DFT results

Crystal; Space group; Method; Result; measured
ZnSc6N4; I4/mmm; r2SCAN; "r2SCAN electron-phonon resistivity at 300 K in the lowest-resistivity direction 21.00 uOhm cm; resistivity anisotropy ρ_max/ρ_min (r2SCAN) 22.59; phonon-limited resistivity at 77 K from the Ziman formula (r2SCAN) 2.75 uOhm cm; phonon-limited (1/ρ)(dρ/dT) at T = 300 K from r2SCAN 0.442 % per K; electron mean free time in the Drude model at 300 K 18.5 fs; unscreened plasma frequency ωp from the r²SCAN functional 2.93 eV"; -
orthorhombic Ni₃PtFe₃Mn; #44; PET-OMat-S (machine-learned potential); lowest zone-centre optic mode frequency (negative when imaginary) 113.3 cm^-1; -
β-Sn; I41/amd; PET-MAD-S 1.6 (machine-learned potential); mean atomic volume 27.6 Å^3/atom; volume 27.06 Å³/atom (298 K, diffraction)
2D heterostructure SnSe₂/PtTeSe; -; r²SCAN+rVV10 with HSE06 band edges; CBO (SnSe₂ − PtTeSe) -0.559 eV; -